Calculated properties

AlBN<sub>2</sub> (space group R3m); GGA-PBEsol; unit cell dimension a: 2.847 Å; length of lattice vector c: 14.02 Å; calculated density: 3.330 g/cc; average nearest-neighbor distance: 1.642 Å; shortest B–neighbor distance in the first coordination shell: 1.518 Å; maximum distance from B to its first-shell neighbors: 1.518 Å
rhombohedral KNbO<sub>3</sub> (space group R3m), at a pressure of 4 GPa; GGA-PBEsol; unit cell dimension a: 5.609 Å; length of lattice vector c: 6.880 Å; calculated density: 4.784 g/cc; average nearest-neighbor distance: 2.074 Å; shortest K–neighbor distance in the first coordination shell: 2.740 Å; maximum distance from K to its first-shell neighbors: 2.875 Å; vs lab value: KNbO3 (rhombic, Amm2) at ambient pressure: density = 4.64 g/cm³
Ni<sub>3</sub>Au<sub>3</sub>Sn<sub>2</sub> (space group Pm), (001) biaxial strain, ε = -0.5%; GGA-PBEsol; unit cell dimension a: 5.466 Å; cell length b: 4.208 Å; length of lattice vector c: 5.544 Å; calculated density: 13.55 g/cc; average nearest-neighbor distance: 2.603 Å; shortest Sn–neighbor distance in the first coordination shell: 2.539 Å
B4 MgSe, (0001) biaxial strain, ε = +2%; GGA-PBEsol; unit cell dimension a: 4.304 Å; length of lattice vector c: 6.631 Å; calculated density: 3.224 g/cc; average nearest-neighbor distance: 2.583 Å; shortest Se–neighbor distance in the first coordination shell: 2.583 Å; maximum distance from Se to its first-shell neighbors: 2.591 Å; vs lab value: unstrained MgSe (hexagonal, P63mc): a = 4.145, c = 6.723 Å; unstrained MgSe (rock salt, Fm-3m): density = 4.21 g/cm³
W<sub>2</sub>MoS<sub>5</sub>Se (space group Cm); r2SCAN+D3(BJ); unit cell dimension a: 12.63 Å; cell length b: 3.194 Å; length of lattice vector c: 9.672 Å; calculated density: 7.054 g/cc; average nearest-neighbor distance: 2.413 Å; β (conventional cell): 122.0 °
Pd, at a pressure of 6 GPa; GGA-PBEsol; unit cell dimension a: 3.840 Å; calculated density: 12.48 g/cc; average nearest-neighbor distance: 2.715 Å; shortest Pd–neighbor distance in the first coordination shell: 2.715 Å; maximum distance from Pd to its first-shell neighbors: 2.715 Å; (V − V<sub>0</sub>)/V<sub>0</sub>: -2.690 %; vs lab value: Pd (cubic, Fm-3m) at ambient pressure: a = 3.89 Å, density = 12 g/cm³ (293 K)
zinc-blende AlP; GGA-PBEsol; unit cell dimension a: 5.471 Å; calculated density: 2.351 g/cc; average nearest-neighbor distance: 2.369 Å; vs lab value: a = 5.46 Å (cubic), density = 2.42 g/cm³ (zincblende, 298 K)
FePtPdNi (space group Pmmm), Ge substituting for Ni, 12.5% Ge; GGA-PBE; unit cell dimension a: 3.643 Å; cell length b: 3.877 Å; length of lattice vector c: 3.903 Å; doped-site bond distance d<sub>avg</sub>, averaged over the 12 nearest neighbours: 2.728 Å; volume change per atom: 0.914 %
α-LiAlO2 (space group R-3m), -1.5% uniaxial strain along [0001]; GGA-PBEsol; unit cell dimension a: 2.808 Å; length of lattice vector c: 13.98 Å; calculated density: 3.438 g/cc; average nearest-neighbor distance: 1.958 Å; shortest Li–neighbor distance in the first coordination shell: 2.086 Å; maximum distance from Li to its first-shell neighbors: 2.086 Å; vs lab value: unstrained LiAlO2 (R-3m): a = 2.799, c = 14.18 Å; unstrained LiAlO2 (α, R-3m): density = 3.4 g/cm³ (theoretical density)
VNbO4 (space group Cmmm); GGA-PBEsol; unit cell dimension a: 6.568 Å; cell length b: 6.659 Å; length of lattice vector c: 2.955 Å; calculated density: 5.341 g/cc; average nearest-neighbor distance: 1.972 Å; shortest O–neighbor distance in the first coordination shell: 1.962 Å
hcp Mg (space group P63/mmc); GGA-PBEsol; unit cell dimension a: 3.177 Å; length of lattice vector c: 5.155 Å; calculated density: 1.792 g/cc; average nearest-neighbor distance: 3.163 Å; vs lab value: a = 3.209, c = 5.213 Å (hcp, 293 K), density = 1.74 g/cm³ (HCP, 298 K)
tetragonal BaO2 (space group I4/mmm), -1.2% biaxial strain in the (001) plane; GGA-PBEsol; unit cell dimension a: 3.728 Å; length of lattice vector c: 6.796 Å; calculated density: 5.954 g/cc; average nearest-neighbor distance: 1.872 Å; maximum distance from Ba to its first-shell neighbors: 2.738 Å; ε<sub>⊥</sub> (normal to the (001) plane): 0.652 %; vs lab value: unstrained BaO2 (I4/mmm): a = 3.811, c = 6.822 Å (diffraction); unstrained BaO2 (tetragonal, I4/mmm): density = 5.43 g/cm³
alpha-Ca, at a pressure of 1 GPa; GGA-PBEsol; unit cell dimension a: 5.362 Å; calculated density: 1.727 g/cc; average nearest-neighbor distance: 3.791 Å; shortest Ca–neighbor distance in the first coordination shell: 3.791 Å; maximum distance from Ca to its first-shell neighbors: 3.791 Å; (V − V<sub>0</sub>)/V<sub>0</sub>: -5.000 %; vs lab value: Ca (α fcc, Fm-3m) at ambient pressure: density = 1550 kg/m³ (298 K); Ca (α, fcc, Fm-3m) at ambient pressure: a = 5.56 Å (298 K)
wurtzite ZnS (space group P63mc), -3% biaxial strain in the (0001) plane; GGA-PBEsol; unit cell dimension a: 3.665 Å; length of lattice vector c: 6.327 Å; calculated density: 4.396 g/cc; average nearest-neighbor distance: 2.284 Å; shortest S–neighbor distance in the first coordination shell: 2.284 Å; maximum distance from S to its first-shell neighbors: 2.303 Å; vs lab value: unstrained ZnS (wurtzite 2H, P63mc): density = 4.084 g/cm³ (X-ray density); unstrained ZnS (wurtzite, P63mc): a = 3.811, c = 6.234 Å (artificial material, X-ray diffraction)
Pt<sub>5</sub>InAs (space group P4/mmm); GGA-PBE; unit cell dimension a: 4.059 Å; length of lattice vector c: 7.155 Å; calculated density: 16.42 g/cc; average nearest-neighbor distance: 2.637 Å; vs lab value: a = 3.997, c = 7.055 Å (tetragonal)
hcp Re (space group P6<sub>3</sub>/mmc), at a pressure of 8 GPa; GGA-PBEsol; unit cell dimension a: 2.733 Å; length of lattice vector c: 4.416 Å; calculated density: 21.65 g/cc; average nearest-neighbor distance: 2.714 Å; shortest Re–neighbor distance in the first coordination shell: 2.714 Å; maximum distance from Re to its first-shell neighbors: 2.733 Å; vs lab value: Re (hexagonal close-packed, P63/mmc) at ambient pressure: density = 21.04 g/cm³; Re (hexagonal, P63/mmc) at ambient pressure: a = 2.757, c = 4.463 Å
In<sub>6</sub>N<sub>5</sub>P (space group P3m1); GGA-PBEsol; unit cell dimension a: 3.612 Å; length of lattice vector c: 17.91 Å
Sn2SSe (space group Pmn21); GGA-PBE; unit cell dimension a: 4.105 Å; cell length b: 11.63 Å; length of lattice vector c: 4.520 Å; calculated density: 5.361 g/cc; average nearest-neighbor distance: 2.713 Å; minimum distance between any two atoms: 2.639 Å
NbRu<sub>2</sub>Al (space group Fm-3m), at a pressure of 9 GPa; GGA-PBEsol; unit cell dimension a: 6.056 Å; calculated density: 9.632 g/cc; average nearest-neighbor distance: 2.622 Å; shortest Nb–neighbor distance in the first coordination shell: 2.622 Å; maximum distance from Nb to its first-shell neighbors: 2.622 Å; (V − V<sub>0</sub>)/V<sub>0</sub>: -3.285 %; vs lab value: NbRu2Al (Fm-3m) at ambient pressure: a = 6.15 Å (295 K, powder X-ray diffraction)
W, (111) biaxial strain, ε = -1%; GGA-PBEsol; unit cell dimension a: 3.143 Å; calculated density: 19.67 g/cc; average nearest-neighbor distance: 2.710 Å; shortest W–neighbor distance in the first coordination shell: 2.710 Å; maximum distance from W to its first-shell neighbors: 2.757 Å; ε<sub>⊥</sub> (normal to the (111) plane): 0.920 %; vs lab value: unstrained W (bcc, Im-3m): a = 3.17 Å, density = 19.25 g/cm³ (293 K, X-ray diffraction)
rock-salt NaH, at a pressure of 12 GPa; GGA-PBEsol; unit cell dimension a: 4.352 Å; calculated density: 1.933 g/cc; average nearest-neighbor distance: 2.176 Å; shortest Na–neighbor distance in the first coordination shell: 2.176 Å; maximum distance from Na to its first-shell neighbors: 2.176 Å; (V − V<sub>0</sub>)/V<sub>0</sub>: -25.08 %; vs lab value: NaH (rock salt, Fm-3m) at ambient pressure: a = 4.88 Å (X-ray diffraction); NaH (rock-salt, Fm-3m) at ambient pressure: density = 1.396 g/cm³
CuTi<sub>2</sub>S<sub>4</sub> (space group I4<sub>1</sub>/amd); GGA-PBEsol; unit cell dimension a: 6.978 Å; length of lattice vector c: 9.887 Å
Nb, at a pressure of 1.5 GPa; GGA-PBEsol; unit cell dimension a: 3.263 Å; calculated density: 8.877 g/cc; average nearest-neighbor distance: 2.826 Å; shortest Nb–neighbor distance in the first coordination shell: 2.826 Å; maximum distance from Nb to its first-shell neighbors: 2.826 Å; (V − V<sub>0</sub>)/V<sub>0</sub>: -0.787 %; vs lab value: Nb (bc cubic, Im-3m) at ambient pressure: density = 8.57 g/cm³ (293 K); Nb (bcc, Im-3m) at ambient pressure: a = 3.294 Å (293 K, X-ray diffraction)
RuO2 (space group P42/mnm), at 1.5 GPa; GGA-PBEsol; unit cell dimension a: 4.456 Å; length of lattice vector c: 3.089 Å; calculated density: 7.204 g/cc; average nearest-neighbor distance: 1.929 Å; shortest O–neighbor distance in the first coordination shell: 1.929 Å; maximum distance from O to its first-shell neighbors: 1.970 Å; vs lab value: RuO2 (P42/mnm) at ambient pressure: density = 7.05 g/cm³; RuO2 (tetragonal, P42/mnm) at ambient pressure: a = 4.51, c = 3.11 Å
PtNiSi<sub>2</sub> (space group Pmc2<sub>1</sub>), at a pressure of 15 GPa; GGA-PBEsol; unit cell dimension a: 3.370 Å; cell length b: 5.649 Å; length of lattice vector c: 5.236 Å; calculated density: 10.33 g/cc; average nearest-neighbor distance: 2.272 Å; shortest Si–neighbor distance in the first coordination shell: 2.239 Å
3R-AgInO<sub>2</sub>, (0001) biaxial strain, ε = +3%; GGA-PBEsol; unit cell dimension a: 3.373 Å; length of lattice vector c: 18.52 Å; calculated density: 6.955 g/cc; average nearest-neighbor distance: 2.096 Å; shortest O–neighbor distance in the first coordination shell: 2.062 Å; maximum distance from O to its first-shell neighbors: 2.200 Å; vs lab value: unstrained AgInO2 (3-layer polytype, R-3m): a = 3.276, c = 18.875 Å (powder X-ray diffraction)
α-GeTe, at a pressure of 0.5 GPa; r²SCAN; unit cell dimension a: 4.177 Å; length of lattice vector c: 10.91 Å; calculated density: 6.052 g/cc; average nearest-neighbor distance: 2.811 Å; shortest Te–neighbor distance in the first coordination shell: 2.811 Å; maximum distance from Te to its first-shell neighbors: 3.258 Å; vs lab value: GeTe (R3m) at ambient pressure: a = 4.16, c = 10.677 Å (powder XRD); GeTe (rhombohedral, low-temperature, R3m) at ambient pressure: density = 6.2 g/cm³ (experimental density)
VMo<sub>3</sub>N<sub>4</sub> (space group P-3m1), Ti<sub>V</sub>, 1 of 4 replaced; GGA-PBE; unit cell dimension a: 2.848 Å; length of lattice vector c: 11.21 Å; doped-site bond distance d<sub>avg</sub>, averaged over the 6 nearest neighbours: 2.139 Å; volume change per atom: 0.568 %
rock-salt CaTe (space group Fm-3m); GGA-PBEsol; unit cell dimension a: 6.292 Å; calculated density: 4.472 g/cc; average nearest-neighbor distance: 3.146 Å; shortest Te–neighbor distance in the first coordination shell: 3.146 Å; maximum distance from Te to its first-shell neighbors: 3.146 Å; vs lab value: a = 6.356 Å (NaCl type, 298 K), density = 4.33 g/cm³ (B1)
TlSe-type TlInSe<sub>2</sub>, Mg<sub>Tl</sub>, doped with 12.5% magnesium; GGA-PBEsol; unit cell dimension a: 7.978 Å; length of lattice vector c: 6.820 Å; doped-site bond distance d<sub>avg</sub>, averaged over the 10 nearest neighbours: 3.288 Å; volume change per atom: -0.277 %
fluorite-type LuH<sub>2</sub> (space group Fm-3m); GGA-PBEsol; unit cell dimension a: 4.958 Å; calculated density: 9.646 g/cc; average nearest-neighbor distance: 2.147 Å; shortest Lu–neighbor distance in the first coordination shell: 2.147 Å; maximum distance from Lu to its first-shell neighbors: 2.147 Å; vs lab value: a = 5.033 Å (fluorite type), density = 9.22 g/cm³ (fluorite)
Sc<sub>2</sub>AlN<sub>3</sub> (space group I4/mmm); GGA-PBEsol; unit cell dimension a: 3.095 Å; length of lattice vector c: 12.96 Å; calculated density: 4.251 g/cc; average nearest-neighbor distance: 2.092 Å